Simulation summary

According to DFT-HSE06, Al2InBeSiN5 in P1 has a calculated energy gap of 4.56 eV.
At the DFT-HSE06 level, HgMg4Se2Te3 in R3m shows a calculated energy gap of 1.59 eV.
According to HISS, Sc2Al3Ge2 in C2/m has a calculated energy gap of 0.00 eV.
According to r2SCAN+D3(BJ), Ga6Te3SeS2 in Cm has a calculated energy gap of 1.42 eV.
According to DFT-HSE06, InY3O6 in Ia-3 has a calculated energy gap of 4.04 eV. Experimentally, Y1.5In0.5O3 (alloy, Ia-3) has a band gap of 4.7 eV (film, UV-vis transmission).
According to HSE06 with spin-orbit coupling, Li2MgZnP2 in I-42d has a calculated energy gap of 1.97 eV.
According to DFT-HSE06, SnO in Cmcm has a calculated energy gap of 1.76 eV. Experiment gives SnO (P4/nmm) a band gap of 0.7 eV (indirect, approximate).
At the HSEsol level, PbVO5SeF in Pbca shows a calculated energy gap of 4.11 eV. Experimentally, PbVO5SeF (orthorhombic) has a band gap of 2.69 eV.
According to DFT-r2SCAN, RbGeF3 in Pna2_1 has a calculated energy gap of 4.96 eV.
According to DFT-HSE06, CdTiO3 in P-1 (on the lattice of CuTiO3) has a calculated energy gap of 4.41 eV. Experiment gives unstrained CdTiO3 (phase not stated) a band gap of 2.8 eV.
According to DFT-HSE06, orthorhombic perovskite InBiO3 in Pna2_1 has a calculated energy gap of 4.17 eV.
According to DFT-r2SCAN, In2RhY in Cmcm (ε_biax = +1.6% in the (100) plane) has a calculated energy gap of 0.00 eV.